DFT results

| formula | space group | case | measured | functional | calculated smallest direct gap [eV] |
|---|---|---|---|---|---|
| GaAlAs₂ | Cm, no. 8 | +1.6% biaxial strain in the (100) plane, other dimensions held | - | HSE06@PBE | 1.486 |
| ZnSiN₂ | R3m, no. 160 | +1.5% biaxial strain in the (11-20) plane | - | DFT-PBEsol | 0.576 |
| zinc-blende BP | F-43m | -1% uniaxial strain along [110] | BP (F-43m): smallest direct gap 4.25 eV (film, photo- and electroreflectance) | GW (G₀W₀@PBE) | 4.164 |
| SnO₂ | P4₂/nmc, no. 137 | - | SnO2 (P42/mnm): band gap 3.6 eV (bulk) | DFT-r2SCAN | 1.731 |
| Sb₂S₃ | C2/m, no. 12 | - | Sb2S3 (Pnma): smallest direct gap 1.72 eV (single crystal, optical absorption) | DFT-HSE06 | 1.591 |
| LiF | Fm-3m | - | band gap 13.6 eV (direct, at zone centre) | GW (G₀W₀@PBEsol) | 13.49 |
| In₂GaAlO₆ | Cm, no. 8 | +3% biaxial strain in the (001) plane, other dimensions held | - | HSE06+D4 | 2.680 |
| rock-salt MgSe | Fm3̄m, no. 225 | +3.6% shear strain between [110] and [001] | unstrained MgSe (zincblende, F-43m): band gap 4.0 eV | GW (G₀W₀@PBE) | 3.683 |
| LaYO₃ | R3̄c, no. 167 | - | - | DFT-r2SCAN | 4.945 |
| MoTe₂ | - | 2D sheet, two layers, turned 180°, Te over Mo | - | HSE06@PBE | 1.577 |
| antifluorite Rb₂S | - | at 2 GPa | - | HSE03 | 3.605 |
| InAlSb2 | P-4m2 | - | - | PBE0 | 1.957 |
| SnHfO4 | Cmmm | - | - | DFT-r2SCAN | 3.028 |
| BPSe₄ | I4̄, no. 82 | - | - | DFT-PBEsol | 1.478 |
| Ga3P2As | P3m1 | on the lattice of Al3P2As | - | GW (G₀W₀@LDA) | 1.569 |
| ZnTiO₃ | R3̄, no. 148 | on the lattice of CdTiO3 | unstrained ZnTiO3 (R-3): band gap 3.1 eV | WC | 3.089 |